Simulation summary

Task: estimate the DFT-r2SCAN result for Ni2HfGe (space group Cmcm).
Answer: elastic constant (C11) 242 GPa, elastic constant (C12) 167 GPa, elastic constant (C13) 163 GPa, elastic constant (C22) 281 GPa, elastic constant (C23) 78.5 GPa and elastic constant (C33) 289 GPa

Task: estimate the r²SCAN+rVV10 result for BaLa2Se4Sr (space group No. 10).
Answer: quadrupole coupling size (Sr) 7.62 MHz and highest NQR line (Sr) 1.24 MHz

Q: What does DFT-HSE06 give for the (001) surface of Ti3Ni4Sb4 (space group I-42m) (ending in half a plane of Ni over Sb, from the bulk band edges)?
A: The surface ionization energy is 4.4 eV.

Q: What does r²SCAN+rVV10 give for orthorhombic CuGeO3?
A: The magnetic moment is 0.0 μB/atom.

Q: What does DFT (LDA) give for Na3O4Sb (space group No. 218)?
A: The electron effective mass is 0.39 m_e.

Task: estimate the DFT-r2SCAN result for O3PbTe (space group No. 76).
Answer: switching barrier upper bound 234 meV/atom, polar well depth upper bound 111 meV/atom, ideal switching field upper bound 51.0 MV/cm and non-polar reference's energy above the crystal 234 meV/atom

Q: What does DFT-r2SCAN give for K7O24S6Ta (space group No. 148)?
A: The volume is 16 Å³/atom.
When it is measured, the volume is 15.80 Å³/atom (diffraction).

Q: What does DFT-PBEsol give for Al2Hf2Ir2MnNi (space group No. 115)?
A: The density of states within about 0.2 eV of the Fermi level is 0.512 states/eV per atom, the shear modulus (Hill average) is 83.82 GPa, the Young's modulus (Hill average) is 221.7 GPa, the elastic constant C11 is 334.2 GPa, the elastic constant C12 is 122.6 GPa and the elastic constant C13 is 167.4 GPa.

Q: What does HSE06+SOC give for p-type transport in orthorhombic-I HfO2 (space group No. 61)?
A: The Seebeck coefficient at 300 K (doping 1e+18 per cm³) is 711 μV/K, the Seebeck coefficient at 300 K (doping 1e+19 per cm³) is 513 μV/K, the Seebeck coefficient at 300 K (doping 1e+20 per cm³) is 316 μV/K and the Seebeck coefficient at 300 K (doping 1e+21 per cm³) is 139 μV/K.

Q: What does WC give for CoMnZn4 (space group No. 123) (ε_[100] = -3%, uniaxial)?
A: The density of states within about 0.2 eV of the Fermi level is 0.600 states/eV per atom, the spin polarisation near the Fermi level is -41.37 % and the largest spin moment on one atom is 2.522 μB.

Q: What does DFT-r2SCAN give for the point defect V(Cu)^{0} in CuO (space group No. 131) (Cu-rich)?
A: The formation energy is 2.1 eV.

Task: estimate the r²SCAN+rVV10 result for La2OSe2 (space group Cmc21).
Answer: mean Bader charge (La) 1.94 e, mean Bader charge (O) -1.35 e and mean Bader charge (Se) -1.26 e

Task: estimate the HSE06+SOC result for electrons in LaAl3O6 (space group C2/c).
Answer: Seebeck coefficient at 300 K (doping 1e+18 per cm³) -389 μV/K, Seebeck coefficient at 300 K (doping 1e+19 per cm³) -193 μV/K and Seebeck coefficient at 300 K (doping 1e+20 per cm³) -68 μV/K

Q: What does r²SCAN+rVV10 give for IrLa4Te3 (space group No. 65)?
A: The colour CIELAB (L*) is 62, the colour CIELAB (a*) is -5, the colour CIELAB (b*) is -6 and the colour CIELAB (C*) is 8.

Task: estimate the r²SCAN+U result for Ba2Cu2F12Ni (space group No. 2).
Answer: elastic constant (C24) -6.8 GPa, elastic constant (C25) 2.9 GPa, elastic constant (C26) -2.9 GPa, elastic constant (C34) -6.4 GPa, elastic constant (C35) -2.9 GPa and elastic constant (C36) -4.7 GPa

Task: estimate the r²SCAN+rVV10 result for amorphous Si15Ge5Te45S35 (remark: a learned potential made the glass; the alloy has partly unmixed; this method failed its lab check; its conductivities tend to be low).
Answer: Allen-Feldman thermal conductivity (100 K) 0.114 W/(m K), Allen-Feldman thermal conductivity (150 K) 0.122 W/(m K), Allen-Feldman thermal conductivity (200 K) 0.126 W/(m K), Allen-Feldman thermal conductivity (250 K) 0.128 W/(m K), Allen-Feldman thermal conductivity (400 K) 0.131 W/(m K) and Allen-Feldman thermal conductivity (500 K) 0.132 W/(m K)